DFT results

Calculations on antiperovskite Ca3NSb (+3.6% [001] uniaxial strain) with PBE yield a cell volume per atom of 23.6 Å³ per atom. As measured, unstrained Ca3NSb (Pm-3m) has a volume of 22.87 Å³/atom (diffraction).
Calculations on W3CrN4 (space group C2/m) (at 10 GPa) with PBEsol yield a cell volume per atom of 9.3 Å³ per atom.
Calculations on BiO4U (space group C2/c) with r2SCAN yield a cell volume per atom of 13.8 Å³ per atom.
With r²SCAN+rVV10, we obtain for BaCaS2 (space group R-3m) a cell volume per atom of 27.5 Å³ per atom.
With PET-MAD-S 1.6 (machine-learned potential), we obtain for 211 MAX phase AlCV2 (under 12 GPa pressure) a cell volume per atom of 11.1 Å³ per atom.
With r2SCAN, we obtain for Hg5Sn3 (space group Cmcm) a cell volume per atom of 30.4 Å³ per atom.
With r2SCAN, we obtain for Th(AsO4)Cl (space group C2/m) a cell volume per atom of 17.2 Å³ per atom.
With r2SCAN, we obtain for Ca2BiO2(AsO4) (space group Cmc21) a cell volume per atom of 14.7 Å³ per atom. Measurements on it find a volume of 14.75 Å³/atom (diffraction).
Calculations on Al2AsSb (space group P-4m2) with PBE+D3(BJ) yield a cell volume per atom of 25.8 Å³ per atom.
Calculations on Be3S4Tl2 (space group Ibam) with r2SCAN yield a cell volume per atom of 19.4 Å³ per atom.
With r2SCAN, we obtain for B2 AlCo (+0.75% [110] uniaxial strain) a cell volume per atom of 11.3 Å³ per atom.
Calculations on PtCu3 (space group Pm-3m) (+1.2% uniaxial strain along [001]) with RPBE yield a cell volume per atom of 13.4 Å³ per atom.
Calculations on CaN2Ti (space group Pmmn) with HSE06 yield a cell volume per atom of 13.3 Å³ per atom. Measurements on CaN2Ti (Pmmn) find a volume of 13.41 Å³/atom (293 K, diffraction).
With r2SCAN, we obtain for Po2Rb6S (space group P-3m1) a cell volume per atom of 49.7 Å³ per atom.
With r2SCAN, we obtain for rock-salt CTi a cell volume per atom of 10.1 Å³ per atom. When it is measured, the volume is 10.13 Å³/atom (diffraction).
Calculations on Hg2In4S7Se (space group R3m) with r2SCAN yield a cell volume per atom of 23.8 Å³ per atom.
With PET-OMat-S+D3(BJ) (machine-learned potential), we obtain for CdCl2 (space group R-3m) a cell volume per atom of 25.2 Å³ per atom. Experimentally, CdCl2 (R-3m) has a volume of 24.94 Å³/atom (diffraction).
With PBEsol, we obtain for rock-salt HfN (space group Fm-3m) (+3% biaxial strain in the (001) plane) a cell volume per atom of 12.0 Å³ per atom. As measured, unstrained HfN (Fm-3m) has a volume of 11.53 Å³/atom (diffraction).
Calculations on NaHgF2 (space group R-3m) with PBEsol yield a cell volume per atom of 16.0 Å³ per atom.
Calculations on BePTi (space group P63/mmc) with r2SCAN yield a cell volume per atom of 11.9 Å³ per atom.
Calculations on KNb6S8 (space group P-3) with r²SCAN+rVV10 yield a cell volume per atom of 18.2 Å³ per atom.
With r2SCAN, we obtain for Cu3FeS8 (space group R-3) a cell volume per atom of 15.3 Å³ per atom.
Calculations on La2NiScO6 (space group C2/m) with r²SCAN+U yield a cell volume per atom of 12.3 Å³ per atom.
With PBE, we obtain for VFeP (space group Pnma) a cell volume per atom of 11.4 Å³ per atom.